Formula, Space group, Functional, Volume [Å³/atom], experiment
LiBa2ReN4, P21/m, r2SCAN, 17, -
SmPdZn, "P-62m, hexagonal", PBEsol, 20, -
SrMgRh2Ge2, "P4mm, tetragonal", r2SCAN, 21, -
NiPd2Se6, "C2/m, monoclinic", r2SCAN+rVV10, 21, -
thulium sesquisulfide, "Ia-3, cubic", r2SCAN, 24, volume = 24.35 Å³/atom (diffraction)
TeI3Cl, "Pmn21, orthorhombic", r2SCAN+rVV10, 40, -
Sr2FeTaO6, "P21/c, monoclinic", r2SCAN+U, 13, volume = 12.57 Å³/atom (diffraction)
HfAgGe2, "P4/nmm, tetragonal", r2SCAN, 18, -